In experiments on MoN (P63mc), the bulk modulus is 345 GPa (powder, synchrotron X-ray diffraction in a diamond anvil cell). Calculations on δ3-molybdenum mononitride with PBE+U yield a bulk modulus of 211 GPa.
Calculations on Ge2AsSe (space group R-3m) with PBEsol yield a bulk modulus of 75 GPa.
Calculations on InB3N2P2 (space group Pm, #6) with PET-MAD-S 1.6 (machine-learned potential) yield a bulk modulus of 40 GPa.
Calculations on Ba(VO)2(HSeO3)2(SeO3)2 (space group P2_1/c, #14) with r²SCAN+U yield a bulk modulus of 45 GPa.
Calculations on L12 NbZn3 with r²SCAN+rVV10 yield a bulk modulus of 141 GPa.
With r²SCAN, we obtain for Pd6SnSbTe (space group I4mm, #107) a bulk modulus of 113 GPa.
Calculations on CoSeS (space group Pmn21) with r²SCAN yield a bulk modulus of 109 GPa.
Calculations on Rh3Cd2Sn (space group Cmmm, #65) with r²SCAN yield a bulk modulus of 161 GPa.
Calculations on Tb5Au2Bi (space group I4/mcm) with r²SCAN yield a bulk modulus of 66 GPa.
Calculations on Ba2SrAu2 (space group P4/mbm, #127) with r²SCAN yield a bulk modulus of 27 GPa.
Calculations on CrRhPt2 (space group P4/mmm, #123) with r²SCAN yield a bulk modulus of 237 GPa.
Calculations on Ca2Ru2Rh3B4 (space group Fmmm, #69) with r²SCAN yield a bulk modulus of 163 GPa.